Within r²SCAN, FrRbTeF6 (space group P3, #143) is found to have a francium electric field gradient (Vzz) of 17.0 ×10²¹ V/m², a Fr quadrupolar asymmetry parameter ηQ of 0.00, a rubidium electric field gradient (Vzz) of -6.88 ×10²¹ V/m², a Rb quadrupolar asymmetry parameter ηQ of 0.00, a magnitude of the Rb quadrupole coupling constant of 22.2 MHz and a highest-frequency Rb NQR line of 11.1 MHz.
Within r²SCAN, Eu2Te4O11 (space group C2/c, #15) is found to have a C11 of 131 GPa, a C12 of 27.8 GPa, a C13 of 33.2 GPa, a C22 of 107 GPa, a C23 of 39.2 GPa and a C33 of 71.3 GPa.
Within PBEsol, Co3Si (cobalt silicide) (space group Pm-3m, #221) is found to have a lowest ω_opt(Γ) (< 0 if imaginary) of 197.2 cm^-1.
The (001) surface plane of MnTiF6 (manganese titanium fluoride) (space group Fm-3m, #225) (4.0 Å thick film) was studied in HISS, where its surface EA equals 4.2 eV.
intermetallic W2Mo8Cr (space group C2/m, #12) was studied in r²SCAN, where its formation energy per atom equals 0.1 eV per atom.
MnSnN2 (manganese tin nitride) (space group I-42d, #122) (lattice fixed to that of ZnSnN2) was studied in r²SCAN, where its lowest ω_opt(Γ) (< 0 if imaginary) equals 135.4 cm^-1.
Free carriers (electrons) in BiInSe2 (bismuth indium selenide) (space group C2/m, #12) was studied in HSE06 + spin-orbit coupling, where its S at carrier concentration 1e+18 cm⁻³ and T = 900 K equals 26 μV/K, its S at carrier concentration 1e+19 cm⁻³ and T = 900 K equals 24 μV/K, its S at carrier concentration 1e+20 cm⁻³ and T = 900 K equals -8 μV/K and its S at carrier concentration 1e+21 cm⁻³ and T = 900 K equals -42 μV/K.
the CaBiS2F(112) surface (space group P4/nmm, #129) (S (out of CaS) termination above Bi, a half layer of F, S, Ca (out of CaS) and CaS) was studied in r2SCAN+rVV10, where its γ_surf equals 0.6 J/m².
The neutral point defect C_{i} in intermetallic NbMo8 (space group I4/mmm, #139) (27-atom simulation cell) was studied in HSE06, where its N(E) within ~0.4 eV of EF equals 0.467 states/eV per atom.
intermetallic In4Ga2Bi (space group Cmmm, #65) was studied in r²SCAN, where its ρλ along the worst axis equals 13.6 ×10⁻¹⁶ Ω m².
Gd3FeO6 (gadolinium iron oxide) (space group Cmc21, #36) was studied in r²SCAN (remark: without scattering by spins), where its κL along a at 300 K (BTE, r2SCAN) equals 4.38 W m⁻¹ K⁻¹, its lattice contribution to the thermal conductivity along b at 300 K (Boltzmann transport, r2SCAN meta-GGA) equals 3.73 W m⁻¹ K⁻¹, its κL along c at 300 K (r2SCAN-BTE) equals 5.95 W m⁻¹ K⁻¹, its directionally averaged lattice thermal conductivity κl at 300 K for a monoisotopic composition (Peierls–Boltzmann equation, r2SCAN) equals 4.70 W m⁻¹ K⁻¹ and its lattice thermal conductivity along the most conductive direction at 300 K (BTE, r2SCAN) equals 5.95 W m⁻¹ K⁻¹.
MgAl2S4 (magnesium aluminum sulfide) (space group P-42m, #111) was studied in HSE06, where its theoretical band gap Eg equals 4.0 eV. Experiment gives MgAl2S4 (Pnma) a band gap of 4.14 eV (single crystal, 300 K, optical energy gap).
TaMoO5 (tantalum molybdenum oxide) (space group C2/c, #15) was studied in HSE06, where its largest absolute integrated magnetization in any Mo atomic sphere equals 0.52 μB.
The point defect V_{Lu} in scheelite LuNbO4 (at the chemical potential limit most favorable to the defect) was studied in r2SCAN with HSE06 band edges (remark: further charges may be stable), where its E_f(q = +2, EF = E_VBM) equals 3.53 eV, its E_f(q = +1, EF = E_VBM) equals 4.82 eV, its E_f(q = 0, EF = E_VBM) equals 6.10 eV, its E_f(q = -1, EF = E_VBM) equals 7.30 eV and its E_f(q = -3, EF = E_VBM) equals 9.84 eV.
Within r2SCAN + spin-orbit coupling, holes in In3AlP4 (space group P-43m) is found to have a peak thermoelectric power factor per relaxation time at 300 K of 18 ×10¹⁰ W/(m K² s), a peak thermoelectric power factor per relaxation time at 600 K of 51 ×10¹⁰ W/(m K² s) and a peak thermoelectric power factor per relaxation time at 900 K of 89 ×10¹⁰ W/(m K² s).
A random alloy of AgIn0.5Al0.5Te2 (space group I-42d) was studied in r2SCAN+rVV10, where its mixing enthalpy equals 2.5 meV/atom, its enthalpic interaction parameter equals 0.040 eV per shared site, its density equals 5.67 g/cm^3 and its relative volume deviation from Vegard's law equals -0.1 %.
A 2D sheet of Mg2Ga2S5 (magnesium gallium sulfide) (2L, θ = 0°, S aligned over a deeper S atom) was studied in HISS, where its theoretical minimum direct band gap equals 2.983 eV.
Hg8S3Se5 (space group R3m) was studied in PET-OMat-S+D3(BJ) (machine-learned potential) (remark: without LO-TO splitting), where its highest phonon wavenumber at q = 0 (without LO–TO splitting) equals 262 cm^-1.
Mobile holes (h⁺) in Al2TiO5 (aluminum titanium oxide) (space group Cmc21, #36) was studied in HSE06 + spin-orbit coupling, where its peak thermoelectric power factor per relaxation time at 300 K equals 26 ×10¹⁰ W/(m K² s), its peak thermoelectric power factor per relaxation time at 600 K equals 43 ×10¹⁰ W/(m K² s) and its peak thermoelectric power factor per relaxation time at 900 K equals 49 ×10¹⁰ W/(m K² s).
Within r2SCAN+rVV10, GePO3F (space group P21/c, #14) (at a temperature of 300 K) is found to have a phonon frequency at which cumulative κ_lat reaches 50% of the total of 50 cm^-1 and a phonon frequency at which cumulative κ_lat reaches 90% of the total of 248 cm^-1.
Within r²SCAN, intermetallic Zr6Co2Ru (space group Immm, #71) is found to have an intraband plasma frequency of 2.17 eV, a root mean square (RMS) electron velocity on the Fermi surface of 1.91 ×10⁵ m/s, an interconnect figure of merit ρλ of 21.6 ×10⁻¹⁶ Ω m², a minimum plasma frequency of 2.14 eV, a Drude plasma energy (maximum over directions) of 2.19 eV and a ρ × λ (best axis) of 21.5 ×10⁻¹⁶ Ω m².
The point defect Cr_{Be} in chalcopyrite BeSiAs2 was studied in HSE06, where its transition level ε(+1/0) measured from the VBM equals 0.32 eV, its transition level ε(+1/0) measured down from the CBM equals 1.34 eV, its transition level ε(0/−1) measured from the VBM equals 1.27 eV and its transition level ε(0/−1) measured down from the CBM equals 0.39 eV.
Within r²SCAN, Gd2MoO3(SeO3)3 (space group P-1) is found to have an average on-site IFC (Gd) of 198 N/m, an average on-site IFC (Mo) of 808 N/m, an average on-site IFC (Se) of 523 N/m and an average on-site IFC (O) of 230 N/m.
MnCoN2 (manganese cobalt nitride) (space group I-42d, #122) was studied in PBEsol, where its N(E) within ~0.2 eV of EF equals 0.700 states/eV per atom.
Within PBEsol, half-Heusler LiMgSb (space group F-43m, #216) (remark: without LO-TO splitting) is found to have a highest phonon wavenumber at q = 0 (without LO–TO splitting) of 278 cm^-1.
Within r²SCAN, intermetallic Pa2ZnAl3 (space group P63/mmc, #194) is found to have a mean Bader effective charge QB of Pa of 0.62 e, a mean Bader effective charge QB of Zn of -0.97 e and a mean Bader effective charge QB of Al of -0.09 e.
Within MS-B86bl, RhO2 (space group R-3m) is found to have a N(E) within ~0.2 eV of EF of 0.928 states/eV per atom and an average Fermi velocity of 2.114 10⁵ m/s.
Pb3O4 (lead oxide) (space group Pbam, #55) (biaxial ε∥ = +1%, (001) plane) was studied in r²SCAN, where its V/N equals 17 A^3/atom. Experiment gives unstrained Pb3O4 (P42/mbc) a volume of 18.20 Å³/atom (293 K, diffraction).
ReTeS (space group F-43m, #216) (temperature: 300) was studied in r2SCAN+rVV10, where its lattice thermal conductivity along the most conductive direction at 300 K (BTE, r2SCAN) equals 13.09 W m⁻¹ K⁻¹, its directionally averaged lattice thermal conductivity κl at 300 K for a monoisotopic composition (Peierls–Boltzmann equation, r2SCAN) equals 13.44 W m⁻¹ K⁻¹, its four-phonon contribution to the total scattering rate of heat-carrying phonons at 300 K (BTE, r2SCAN) equals 2.0 %, its phonon MFP at 50% of cumulative κL at 300 K from the Boltzmann transport equation with r2SCAN equals 120.2 nm, its κL along a at 300 K (BTE, r2SCAN) equals 13.09 W m⁻¹ K⁻¹ and its lattice contribution to the thermal conductivity along b at 300 K (Boltzmann transport, r2SCAN meta-GGA) equals 13.09 W m⁻¹ K⁻¹.
calcite-type FeBO3 (+2% [0001] uniaxial strain, lateral dimensions fixed) was studied in r2SCAN+rVV10, where its maximum site-projected spin moment equals 4.115 μB. As measured, unstrained FeBO3 (R-3c) has an ordered moment of 4.7 μB (for Fe, at 77 K).
Within r2SCAN+rVV10, Ge3SeS2 (space group P21/m, #11) (at a temperature of 300 K) is found to have a frequency at which the normalised accumulated lattice thermal conductivity for 100 nm crystallites reaches 50% of 65 cm^-1 and a frequency at which the normalised accumulated lattice thermal conductivity for 100 nm crystallites reaches 90% of 109 cm^-1.
Within r²SCAN, Mg2SnSiN4 (space group I-42m, #121) is found to have an elastic compliance sum S11 + S12 at 0 K of 3.80 1/TPa, a 0 K compliance matrix element S13 of -1.81 1/TPa and a 0 K compliance matrix element S33 of 5.91 1/TPa.